WCl6 (space group Im-3m) by HSE -> calculated band gap 2.6 eV
hexagonal MoP by PET-OMAD-S (machine-learned potential) (remark: without LO-TO splitting) -> top optical phonon 401 cm⁻¹ [measured: highest zone-centre phonon = 409 cm⁻¹ (single crystal, Raman at room temperature)]
Sr2SiSe4 (space group Ama2, no. 40) by HSEsol -> net moment 0.0 μB per atom
cesium rubidium fluoride (CsRbF2) (space group P4/mmm, no. 123) by DFT-LDA -> energy of mixing from CsF and RbF in the Fm-3m structure 17.37 meV/atom
wurtzite MnO (space group P63mc), double counting: following, kelvin: 600 by PBEsol+DMFT at 600 K -> magnetic ions' share of the states at the poorer edge of the gap by DMFT, taken as 0 if there is no gap or a wide band sets it 0.0 %
cesium lanthanum zinc telluride (CsLaZnTe3) (space group Cmcm, no. 63) by r²SCAN+rVV10 -> net moment 0.0 μB per atom
pyrite-type RhSe2 by linear response in PBEsol -> electron-phonon coupling λ 1.02
IrB3S3 (space group R3m) by r²SCAN -> net moment 0.0 μB per atom